DFT results

formula  space group  system  method  remark  average volume per atom [Å^3/atom]  expt.
Ba2Sn  P63/mmc, hexagonal  -  HSE06  -  42.2  -
rhombohedral CrBr3  -  -  revPBE  it relaxed far from the starting structure  39.7  volume 25.74 Å³/atom (diffraction)
Ag3In8Ga  P422, tetragonal  -  r2SCAN  -  22.6  -
BaSr3Zn4Sn19  R3, rhombohedral  -  r2SCAN+rVV10  -  30.5  -
KSrP  P4/nmm, tetragonal  -  PET-OMAD-S+D3(BJ) (machine-learned potential)  -  32.7  -
Co2Ni3  R-3m  -  r2SCAN  -  10.6  -
SrRuO3  P21/m, monoclinic  -  r2SCAN  -  13.1  SrRuO3 (Pnma): volume 12.08 Å³/atom (diffraction)
TlGaTe2  I4/mcm, tetragonal  -  r2SCAN+D4  -  31.0  volume 30.48 Å³/atom (diffraction)
Se0.125Te0.875O3  R-3c, rhombohedral  random-alloy phase  r2SCAN  -  11.3  -
Zr4Ti2O3  C2/m, monoclinic  -  HSE06  -  14.6  -
AlB2-type ZrB2  P6/mmm  -  BEEF-vdW  -  10.3  volume 10.18 Å³/atom (diffraction)
Al5Sb3Se3  Pmm2, orthorhombic  +1.6% uniaxial strain parallel to [010]  r2SCAN  -  28.7  -
chalcopyrite CuGaS2  -  -1.5% (001) biaxial strain  MS-PBEl  -  18.7  unstrained CuGaS2 (I-42d): volume 18.72 Å³/atom (diffraction)
La3Ag4Au4  Immm, orthorhombic  -  r2SCAN  -  23.5  -
rhombohedral Sb  R-3m, rhombohedral  -  PBEsol  -  30.0  volume 29.99 Å³/atom (78 K, diffraction)
SrBi2SnO6  R3, rhombohedral  -  r2SCAN  -  15.6  -